Calculated properties

Co5Si (P4/mmm) by PBEsol+DMFT → Sommerfeld constant 90.84 mJ/(mol K²)
CrFe3 (Cmmm) by DFT (r2SCAN) → formation energy relative to the convex hull 120 meV atom⁻¹, crystal binding energy relative to isolated atoms 4.25 eV atom⁻¹, Fermi-level density of states 0.61 per eV per atom, band value of the electronic specific heat coefficient 5.72 mJ/(mol K²), ρ_calc 7.92 g/cm3
RbLaSe2 (R-3m) by r2SCAN+rVV10 → lattice vibrational entropy at 50 K 28.4 J/(mol K), lattice vibrational entropy at 100 K 74.8 J/(mol K), lattice vibrational entropy at 200 K 136.8 J/(mol K), lattice vibrational entropy at 298 K 175.2 J/(mol K), lattice vibrational entropy at 600 K 244.0 J/(mol K), lattice vibrational entropy at 1000 K 294.8 J/(mol K)
amorphous Te-As-Se-Ge (28 at.% As, 22 at.% Se and 21 at.% Ge, balance Te) by r2SCAN+rVV10 (remark: a learned potential made the glass) → S_vib(300 K) 5.11 k_B per atom, phonon zero-point energy 24.9 meV atom⁻¹
Ca2Ni4PtGe3 (P-4m2) by DFT (r2SCAN) → formation energy relative to the convex hull 89 meV atom⁻¹, crystal binding energy relative to isolated atoms 4.51 eV atom⁻¹, Fermi-level density of states 0.76 per eV per atom, band value of the electronic specific heat coefficient 17.8 mJ/(mol K²), ρ_calc 7.46 g/cm3, formation energy with SOC -0.500 eV atom⁻¹
amorphous titanium tantalum niobium oxide (Ta/(Ti+Ta+Nb) = 0.33, Nb/(Ti+Ta+Nb) = 0.3) by r2SCAN+rVV10 (remark: a learned potential made the glass) → S_vib(300 K) 2.30 k_B per atom, phonon zero-point energy 72.8 meV atom⁻¹
La3Cu2Zn2Si4 (Immm) by DFT (r2SCAN) → formation energy relative to the convex hull 11 meV atom⁻¹, crystal binding energy relative to isolated atoms 4.41 eV atom⁻¹, Fermi-level density of states 0.39 per eV per atom, band value of the electronic specific heat coefficient 10.1 mJ/(mol K²), ρ_calc 5.96 g/cm3
Mg2NiSi (P6_3/mmc), (10-10) face, 3.5 Å film by PBEsol+DMFT → Sommerfeld constant 4.732 mJ/(mol K²)
Li2TaO3 (Immm) by DFT (r2SCAN) → lattice vibrational entropy at 50 K 6.0 J/(mol K), lattice vibrational entropy at 100 K 21.0 J/(mol K), lattice vibrational entropy at 200 K 63.0 J/(mol K), lattice vibrational entropy at 298 K 103.2 J/(mol K), lattice vibrational entropy at 600 K 192.6 J/(mol K), lattice vibrational entropy at 1000 K 265.8 J/(mol K)
LiTlVI6 (C2) by r2SCAN+U+rVV10 → formation energy relative to the convex hull 95 meV atom⁻¹, Fermi-level density of states 0.52 per eV per atom, band value of the electronic specific heat coefficient 11.07 mJ/(mol K²), ρ_calc 5.37 g/cm3, formation energy with SOC -0.621 eV atom⁻¹
BaCo2Si2O7 (C2/c) by r2SCAN+U → lattice vibrational entropy at 50 K 22 J/(mol K), lattice vibrational entropy at 100 K 70 J/(mol K), lattice vibrational entropy at 200 K 161 J/(mol K), lattice vibrational entropy at 298 K 236 J/(mol K), lattice vibrational entropy at 600 K 407 J/(mol K), lattice vibrational entropy at 1000 K 548 J/(mol K)
rock-salt InAs (Fm-3m) by DFT (r2SCAN) → heat capacity at 50 K and constant volume 26.8 J/(mol K), heat capacity at 100 K and constant volume 41.4 J/(mol K), heat capacity at 200 K and constant volume 47.6 J/(mol K), heat capacity at 298 K and constant volume 48.8 J/(mol K), heat capacity at 600 K and constant volume 49.6 J/(mol K), heat capacity at 1000 K and constant volume 49.8 J/(mol K); vs lab value: InAs (F-43m): heat capacity = 47.8 J/(mol K) (300 K)
ScPtGaSi (Amm2) by DFT (r2SCAN) → formation energy relative to the convex hull 62 meV atom⁻¹, crystal binding energy relative to isolated atoms 5.21 eV atom⁻¹, Fermi-level density of states 0.27 per eV per atom, band value of the electronic specific heat coefficient 2.56 mJ/(mol K²), ρ_calc 8.68 g/cm3, formation energy with SOC -0.904 eV atom⁻¹
Ni5O6 (C2/m) by r2SCAN+U → heat capacity at 50 K and constant volume 16 J/(mol K), heat capacity at 100 K and constant volume 72 J/(mol K), heat capacity at 200 K and constant volume 165 J/(mol K), heat capacity at 298 K and constant volume 212 J/(mol K), heat capacity at 600 K and constant volume 256 J/(mol K), heat capacity at 1000 K and constant volume 267 J/(mol K)
TiRuCoCu (Pmmm) by PBEsol+DMFT → Sommerfeld constant 24.196 mJ/(mol K²)
Sc3AsP2 (P-3m1) by DFT (r2SCAN) → formation energy relative to the convex hull 3 meV atom⁻¹, crystal binding energy relative to isolated atoms 5.28 eV atom⁻¹, Fermi-level density of states 0.11 per eV per atom, band value of the electronic specific heat coefficient 1.56 mJ/(mol K²), ρ_calc 3.89 g/cm3
AgTaS3 (Cmcm) by DFT-PBEsol → lowest Γ-point phonon frequency excluding acoustic modes (imaginary reported as negative) 27.05 cm-1, α_V/3 (300 K) 7.967 ×10⁻⁶ K⁻¹, mode-averaged Grüneisen parameter at T = 300 K 1.060, isobaric heat capacity at 300 K 112.95 J/(mol K), standard entropy at 298.15 K 155.15 J/(mol K)
V8Ga2C3N3 (P-3m1) by DFT (r2SCAN) → formation energy relative to the convex hull 59 meV atom⁻¹, crystal binding energy relative to isolated atoms 5.84 eV atom⁻¹, Fermi-level density of states 0.47 per eV per atom, band value of the electronic specific heat coefficient 17.9 mJ/(mol K²), ρ_calc 6.26 g/cm3
NbSb (P213) by DFT (r2SCAN) → formation energy relative to the convex hull 120 meV atom⁻¹, crystal binding energy relative to isolated atoms 4.72 eV atom⁻¹, Fermi-level density of states 0.77 per eV per atom, band value of the electronic specific heat coefficient 3.62 mJ/(mol K²), ρ_calc 8.87 g/cm3, formation energy with SOC -0.234 eV atom⁻¹
Fe5Ga2B2 (Cmce) by DFT (r2SCAN) → formation energy relative to the convex hull 74 meV atom⁻¹, crystal binding energy relative to isolated atoms 4.72 eV atom⁻¹, Fermi-level density of states 0.42 per eV per atom, band value of the electronic specific heat coefficient 8.91 mJ/(mol K²), ρ_calc 7.50 g/cm3
Co3CuSb12 (R-3) by DFT (r2SCAN) → formation energy relative to the convex hull 45 meV atom⁻¹, crystal binding energy relative to isolated atoms 3.10 eV atom⁻¹, Fermi-level density of states 0.28 per eV per atom, band value of the electronic specific heat coefficient 10.6 mJ/(mol K²), ρ_calc 7.38 g/cm3, formation energy with SOC -0.058 eV atom⁻¹
Gd6Co2Al (Immm) by DFT (r2SCAN) → formation energy relative to the convex hull 9 meV atom⁻¹, crystal binding energy relative to isolated atoms 4.27 eV atom⁻¹, Fermi-level density of states 0.58 per eV per atom, band value of the electronic specific heat coefficient 12.42 mJ/(mol K²), ρ_calc 7.80 g/cm3
ZrWMoN2 (Cc), (0 1 0) face, 10.4 Å film by PBEsol+DMFT → Sommerfeld constant 5.720 mJ/(mol K²)
NbVN2 (Imm2), +1.2% uniaxial strain along [001] by PBEsol+DMFT → Sommerfeld constant 0.780 mJ/(mol K²)
WCrAl (P3m1) by DFT (r2SCAN) → formation energy relative to the convex hull 136 meV atom⁻¹, crystal binding energy relative to isolated atoms 5.03 eV atom⁻¹, Fermi-level density of states 0.09 per eV per atom, band value of the electronic specific heat coefficient 0.63 mJ/(mol K²), ρ_calc 10.16 g/cm3, formation energy with SOC -0.005 eV atom⁻¹
CuGa3As2Se2 (P-4m2) by DFT (r2SCAN) → α_V/3 (300 K) 7.943 ×10⁻⁶ K⁻¹, mode-averaged Grüneisen parameter at T = 300 K 0.967, isobaric heat capacity at 300 K 188.56 J/(mol K), standard entropy at 298.15 K 273.12 J/(mol K)
CuNi3Al4 (Cmmm) by PBEsol+DMFT → Sommerfeld constant 5.712 mJ/(mol K²)
PdCu3Zn (C2/m) by DFT (r2SCAN) → formation energy relative to the convex hull 95 meV atom⁻¹, crystal binding energy relative to isolated atoms 3.59 eV atom⁻¹, Fermi-level density of states 0.30 per eV per atom, band value of the electronic specific heat coefficient 3.50 mJ/(mol K²), ρ_calc 9.56 g/cm3
Zr3CuAu2Al3 (P-62m) by DFT (r2SCAN) → formation energy relative to the convex hull 3 meV atom⁻¹, crystal binding energy relative to isolated atoms 4.90 eV atom⁻¹, Fermi-level density of states 0.37 per eV per atom, band value of the electronic specific heat coefficient 7.83 mJ/(mol K²), ρ_calc 8.36 g/cm3, formation energy with SOC -0.646 eV atom⁻¹
TiV2MoSi2 (Pm) by PBEsol+DMFT → Sommerfeld constant 12.288 mJ/(mol K²)
amorphous Ta73La27 oxide by r2SCAN+rVV10 (remark: a learned potential made the glass) → S_vib(300 K) 2.62 k_B per atom, phonon zero-point energy 67.4 meV atom⁻¹
ScMg14Ag (P4/mmm) by DFT (r2SCAN) → formation energy relative to the convex hull 33 meV atom⁻¹, crystal binding energy relative to isolated atoms 1.94 eV atom⁻¹, Fermi-level density of states 0.37 per eV per atom, band value of the electronic specific heat coefficient 13.9 mJ/(mol K²), ρ_calc 2.33 g/cm3